Within r2SCAN, La6Co2Ge (Immm, #71) is found to have an average La Bader charge of 0.77 e, an average Co Bader charge of -1.46 e and an average Ge Bader charge of -1.72 e. Within r2SCAN+U, Fe9O10 (P-1) is found to have a m_h at 45° to [100] of 6.4 m₀. Within r2SCAN with spin–orbit coupling, NaMnSb (P4/nmm) is found to have an anisotropy constant K of 0.92 MJ/m³ and a magneto-crystalline anisotropy energy E_MCA of 0.43 meV per magnetic atom. Within HSE06, Rb2KZnF6 (I4/m, #87) is found to have a largest magnitude of the magnetisation integrated over one Zn-centred atomic sphere of 0.32 Bohr magnetons and a largest magnitude of the magnetisation integrated over one F-centred atomic sphere of 0.17 Bohr magnetons. Within r2SCAN, YFe2Co2B (Cmm2, #35) is found to have a DOS(E_F) of 0.40 per eV per atom. NiSn(SO4)2 (C2/m, #12) was studied in r2SCAN+U, where its modulus of rigidity (G) equals 33.8 GPa, its elastic modulus equals 86.3 GPa, its Poisson's ratio (μ) equals 0.28, its ρ equals 4.00 g cm⁻³, its bulk modulus (K) equals 56.2 GPa and its universal anisotropy factor A_U equals 0.85. Within r2SCAN, Ru migration by the vacancy mechanism in TiN (Fm-3m) (rock-salt, on Ti's site, paired with a vacancy of Ti) (remark: The lowest form has the vacancy as far from the guest as the definition allows, so they may repel, and be kept together only by the definition) is found to have a ΔE_m for 3D migration of 3.63 eV and a highest saddle-point energy for solute jumps of 3.05 eV. Within r2SCAN, IrPd5 (P-6m2, #187) is found to have a ΔH_f of 0.08 eV per atom. Cs2Eu(CO3)2 (R-3m, #166) was studied in r2SCAN, where its effective hole mass parallel to the ab plane equals 28 m₀. Within r2SCAN, SrZr2N3 (Immm, #71) is found to have a magnitude of C_Q(Zr) of 21.4 MHz and a highest-frequency Zr NQR line of 6.43 MHz. antifluorite K2O (Fm-3m) was studied in r2SCAN, where its average volume per atom equals 21.5 Å³ per atom. When it is measured, the volume is 22.22 Å³/atom (diffraction). V_Mn (q = 0) in MnSeO4 (Pnma, #62) (Mn-rich) was studied in r2SCAN+U, where its formation enthalpy equals 5.93 eV. Within HSE06 with spin–orbit coupling, electrons in CsC4O3N2H4I (P-1, #2) (remark: The electrons are so heavy that they may hop rather than move in bands, which the calculation assumes) is found to have a Seebeck coefficient at 600 K and a carrier concentration of 1e+18 cm⁻³ of -731 μV K⁻¹, a Seebeck coefficient at 600 K and a carrier concentration of 1e+19 cm⁻³ of -532 μV K⁻¹, a Seebeck coefficient at 600 K and a carrier concentration of 1e+20 cm⁻³ of -333 μV K⁻¹ and a Seebeck coefficient at 600 K and a carrier concentration of 1e+21 cm⁻³ of -130 μV K⁻¹. Ba5LaIn6 (Immm, #71) was studied in r2SCAN, where its In 5s electron count per atom (filled states) equals 1.5, its mean energy of the filled indium 5s states measured from the Fermi level equals -5.02 eV, its In 5p electron count per atom (filled states) equals 2.5 and its mean energy of the filled indium 5p states measured from the Fermi level equals -1.12 eV. The (1 0 0) surface plane of La5Pb2As (Pbam, #55) was studied in r2SCAN+rVV10, where its work function equals 2.72 eV. Within r2SCAN with HSE06 band edges, a Nb3Rh/diamond(111) Schottky junction (remark: this method failed its lab check) is found to have an electron injection barrier of 4.05 eV and a hole injection barrier of 1.25 eV.